At the MACE-MPA-0 (machine-learned potential) level, Nb3Ir (space group Pm-3n, #223) shows a minimum optical phonon frequency ω_min at the Γ point (imaginary modes negative) of 70.12 cm^-1. At the r2SCAN meta-GGA level, CaO (+0.8% equibiaxial strain in (111)) shows a minimum optical phonon frequency ω_min at the Γ point (imaginary modes negative) of 274.8 cm^-1, an average electronic part of the relative permittivity of 3.518, a direction-averaged n(0) of 1.876 and a birefringence (n_e − n_o) of -0.006. As measured, unstrained CaO (Fm-3m) has an electronic permittivity of 3.27 and a refractive index of 1.837 (at 600 nm). At the r2SCAN meta-GGA level, CV2 (space group P-3m1, #164) (uniaxial [11-20] strain of -2.4%) shows a minimum optical phonon frequency ω_min at the Γ point (imaginary modes negative) of 213.8 cm^-1. At the PET-MAD-S 1.6+D3(BJ) (machine-learned potential) level, HfRuI6 (space group P-31m, #162) (+1.5% equibiaxial strain in (0001)) shows a minimum optical phonon frequency ω_min at the Γ point (imaginary modes negative) of 13.97 cm^-1. At the r2SCAN meta-GGA level, LiCu3 (space group Pm-3m, #221) (applied [110]–[001] shear of +3.6%) shows a minimum optical phonon frequency ω_min at the Γ point (imaginary modes negative) of 169.2 cm^-1. At the MACE-MPA-0 (machine-learned potential) level, VIrCo (space group P63/mmc) (-1.5% biaxial strain in the (0001) plane) shows a minimum optical phonon frequency ω_min at the Γ point (imaginary modes negative) of 108.4 cm^-1. At the r2SCAN meta-GGA level, YBS3 (space group C2/m, #12) (+2.25% equibiaxial strain in (001)) shows a minimum optical phonon frequency ω_min at the Γ point (imaginary modes negative) of 102.2 cm^-1. According to BEEF-vdW, BaOsO3 (space group Pm-3m) (at 8 GPa) has a minimum optical phonon frequency ω_min at the Γ point (imaginary modes negative) of 128.4 cm^-1. According to SOGGA, RbKPtF6 (space group P312, #149) has a minimum optical phonon frequency ω_min at the Γ point (imaginary modes negative) of -35.07 cm^-1. At the GGA-PBEsol level, Cs2LaLuS4 (space group P-3m1) shows a minimum optical phonon frequency ω_min at the Γ point (imaginary modes negative) of 36.32 cm^-1, an average electronic part of the relative permittivity of 5.213, a direction-averaged n(0) of 2.283 and a birefringence (n_e − n_o) of -0.157. According to HSE06 hybrid DFT, Ti2ZnGa (space group P4/mmm) has a minimum optical phonon frequency ω_min at the Γ point (imaginary modes negative) of 162.6 cm^-1. At the PET-MAD-S 1.6 (machine-learned potential) level, Ta3Ge5As (space group C2) shows a minimum optical phonon frequency ω_min at the Γ point (imaginary modes negative) of 108.2 cm^-1. At the GGA-PBEsol level, Ba2ZnPb (space group Fm-3m, #225) shows a minimum optical phonon frequency ω_min at the Γ point (imaginary modes negative) of 55.01 cm^-1. At the GGA-PBEsol level, Ba3Sr4O7 (space group Immm, #71) (uniaxial [001] strain of -1.2%) shows a minimum optical phonon frequency ω_min at the Γ point (imaginary modes negative) of 55.59 cm^-1, an average electronic part of the relative permittivity of 4.080 and a direction-averaged n(0) of 2.020. At the rVV10 level, AsSI (space group C2/m, #12) shows a minimum optical phonon frequency ω_min at the Γ point (imaginary modes negative) of -61.52 cm^-1. According to MACE-MPA-0 (machine-learned potential), Zn3STe2 (space group C222, #21) has a minimum optical phonon frequency ω_min at the Γ point (imaginary modes negative) of 47.76 cm^-1.